DFT results

RbAu(SO4)2 in P-1, at 300 K | r2SCAN | median speed (heat carriers along the best direction): 1.4 km/s
Fm-3m Li2Se(111) on P63/mmc MoTe2(0001) | r2SCAN+rVV10 | work of separation: 0.288 J/m² | shortest distance across: 3.17 Å | interface dipole: -0.252 eV
Ba2AgPtO6 in I4/m | r2SCAN (remark: without LO-TO splitting) | highest zone-center phonon frequency: 570 cm⁻¹
TeSeO4 in Cc, S(O) defect, site 4a at 0.5 0.25 0.82 | HSE06 (remark: further charges may be stable) | transition level above valence band (+4/+2): 0.75 eV | transition level below conduction band (+4/+2): 3.44 eV | transition level above valence band (+2/0): 1.27 eV | transition level below conduction band (+2/0): 2.92 eV | transition level above valence band (0/-2): 2.92 eV | transition level below conduction band (0/-2): 1.27 eV
Y3CuZn2 in Cmmm | r2SCAN | plasma frequency: 3.97 eV | rms Fermi velocity: 4.07 ×10⁵ m/s | resistivity times mean free path: 13.5 ×10⁻¹⁶ Ω m² | lowest plasma frequency: 3.75 eV | highest plasma frequency: 4.16 eV | resistivity times mean free path along best axis: 12.5 ×10⁻¹⁶ Ω m²
NbPdSi in Imma | r2SCAN | volume: 14.8 Å³ per atom
tetragonal BaTiO3 (210) covered by KBiS2 (10-14) | r2SCAN+rVV10 with HSE06 band edges | valence offset (film less substrate): 1.24 eV | conduction offset (film less substrate): -0.350 eV
rock-salt MgSe in Fm-3m | r2SCAN | bulk modulus: 66 GPa [measured: bulk modulus = 62.8 GPa (powder, energy-dispersive X-ray diffraction under pressure)]